Calculated properties

compound; symmetry; system; theory; result; expt.
chalcopyrite silver thiogallate; No. 122; Ag-site vacancy, optimal growth conditions for forming the defect; r²SCAN with HSE06 band edges; formation energy with the Fermi level at midgap 0.00 eV; -
Hg1 Mg1 Te2; No. 115; -; r²SCAN+rVV10; energy separation between the two highest valence bands 0.00 eV; -
Ca2 O6 Ta1 W1; No. 14; -; r²SCAN+U; mean W spin magnetic moment including the spin polarization it induces 3 Bohr magnetons; -
Co1 La6 Pt1 Rh2; No. 146; -; DFT-r2SCAN; B_0 45 GPa; -
Ni3Fe; Pmmm; -; PET-OMat-S (machine-learned potential); atomic volume 11.0 A^3/atom; Ni3Fe (Pm-3m): volume = 11.14 Å³/atom (diffraction)
columbite-type tin dioxide; -; T = 300 K; DFT-r2SCAN; "frequency ω at which the normalized cumulative κ_L of 100 nm grains reaches 50% 116 1/cm; frequency ω at which the normalized cumulative κ_L of 100 nm grains reaches 90% 290 1/cm"; -
C9H3FMn2O6; C2/c; -; r²SCAN+rVV10; "conduction-band effective mass along c 2.3 mₑ; electron effective mass m* parallel to the reciprocal axis a* 9.4 mₑ; electron effective mass along b 9.4 mₑ"; -
As1 Bi1 Ca1 Mg2; No. 156; -; r²SCAN+rVV10; B_0 47 GPa; -
Al3 Ca6 N18 Si8; No. 1; -; DFT-r2SCAN; "effective hole mass 4° away from the [1−10] direction 1.6 mₑ; hole band mass in a direction inclined at 3° to [001] 6.4 mₑ; effective hole mass 15° away from the [110] direction 12 mₑ"; -
As1 Mg1 Tl1; No. 129; -; DFT (LDA); E_form -0.31 eV per atom; -
Nb1 O6 Rb2 Ta1; No. 225; -; r²SCAN + spin-orbit coupling; r2SCAN band gap with spin-orbit coupling 2.06 eV; -
Cu1 Ge1 U1; No. 187; -; DFT-r2SCAN; "magnitude of the Ge quadrupole coupling constant 3.02 MHz; frequency of the uppermost Ge NQR line 0.470 MHz"; -